{"formula": "Cs2RbAlF6", "sg": "Fm-3m", "xc": "r2SCAN", "volume per atom [A^3/atom]": 18}
{"formula": "MoO3", "sg": "Pm", "xc": "derived from perturbation theory for the dielectric response (r2SCAN)", "largest principal refractive index": 2.44, "maximum principal-axis Born charge Z* for Mo [e]": 9.49}
{"formula": "MgFeGe (magnesium iron germanide)", "sg": "P4/nmm, no. 129", "xc": "PBE", "crystal density [g/cc]": 5.30, "decomposition energy (negative if stable) [meV/atom]": 7, "E_coh [eV atom⁻¹]": 3.57, "N(EF) [per eV per atom]": 0.27}
{"formula": "SnSi7", "sg": "R3", "case": "at 3 GPa", "xc": "PET-OMat-S (machine-learned potential)", "remark": "without LO-TO splitting", "highest Γ-point phonon frequency [cm^-1]": 482}
{"formula": "NbHfO4", "sg": "Cmmm", "xc": "PET-OMat-S (machine-learned potential)", "isotropic shear modulus μ (Hill approximation) [GPa]": 81.78, "Hill-averaged Young's modulus [GPa]": 216.9, "νH": 0.326, "longitudinal wave velocity of the polycrystalline aggregate [km s⁻¹]": 6.546, "polycrystalline shear wave velocity [km s⁻¹]": 3.327, "θD from elastic constants [K]": 477.5}
{"formula": "SbTe2", "sg": "P-3m1, no. 164", "xc": "r2SCAN", "spin polarization of the current (negative for minority spin) [%]": 0.0, "minimum directional plasma frequency [eV]": 3.88, "maximum plasma frequency over all directions [eV]": 4.67, "ρλ product [10⁻¹⁶ Ω m²]": 18.9, "ρλ along the best axis [10⁻¹⁶ Ω m²]": 17.4, "resistivity times electron mean free path along the axis where the product is largest [10⁻¹⁶ Ω m²]": 22.8}
{"formula": "beta-Li2O3Ti", "xc": "an optimally tuned hybrid", "computed band gap [eV]": 5.4}
{"formula": "SrHgS2 (strontium mercury sulfide)", "sg": "Pnnm, no. 58", "xc": "r2SCAN", "magnetic moment [μ_B/atom]": 0.0}
{"formula": "O3-CoLiO2", "lab value": "Poisson's ratio 0.24 (pulse-echo ultrasound), longitudinal speed of sound 6.961 km/s (polycrystal, 95% dense, ultrasonic pulse-echo), transverse speed of sound 4.088 km/s (polycrystal, 95% dense, ultrasonic pulse-echo)", "xc": "PET-OMAD-S (machine-learned potential)", "elastic stiffness constant C44 [GPa]": 50.83, "νH": 0.259, "longitudinal wave velocity of the polycrystalline aggregate [km s⁻¹]": 7.303, "polycrystalline shear wave velocity [km s⁻¹]": 4.166, "θD from elastic constants [K]": 692.4}
{"formula": "CrNbN2 (chromium niobium nitride)", "sg": "P63/mmc, no. 194", "xc": "r2SCAN", "E_f [eV atom⁻¹]": -1.1}
{"formula": "CoFeF6 (cobalt iron fluoride)", "sg": "Imma, no. 74", "xc": "r2SCAN+U", "computed minimum direct band gap [eV]": 2.16}
{"formula": "NaCu2Ni2Te3 (sodium copper nickel telluride)", "sg": "P-6m2, no. 187", "xc": "r2SCAN", "crystal density [g/cc]": 6.48, "decomposition energy (negative if stable) [meV/atom]": 91, "E_coh [eV atom⁻¹]": 3.36, "N(EF) [per eV per atom]": 0.56}
{"formula": "KBaRe2O6 (potassium barium rhenium oxide)", "sg": "P4/mmm, no. 123", "case": "non-spin-polarized", "xc": "r2SCAN", "crystal density [g/cc]": 8.63, "E_coh [eV atom⁻¹]": 5.56, "N(EF) [per eV per atom]": 0.418}
{"formula": "Ag2MgI4", "sg": "I-42m", "xc": "r2SCAN+rVV10", "E_f [eV atom⁻¹]": -0.6}
{"formula": "KCdAs (potassium cadmium arsenide)", "sg": "P4/nmm, no. 129", "xc": "HSE06", "computed minimum direct band gap [eV]": 0.90}
{"formula": "K-Pt-Sn compound K3Pt4Sn4", "sg": "I-43m, no. 217", "xc": "PBE", "crystal density [g/cc]": 7.86, "decomposition energy (negative if stable) [meV/atom]": -30, "E_coh [eV atom⁻¹]": 3.85, "N(EF) [per eV per atom]": 0.30}